The ionization energy of Pu is 6.03 eV.

For Rh, the ionization energy is 7.46 eV.

The element V has an ionization energy of 6.75 eV.

The ionization energy of Cr is 6.77 eV.

Sr has an ionization energy of 5.69 eV.

Na's ionization energy is 5.14 eV.

The ionization energy of Ru is 7.36 eV.

For Br, the ionization energy is 11.81 eV.

In the gas phase, N has an ionization energy of 14.53 eV as a free atom.

The element Yb has an ionization energy of 6.25 eV.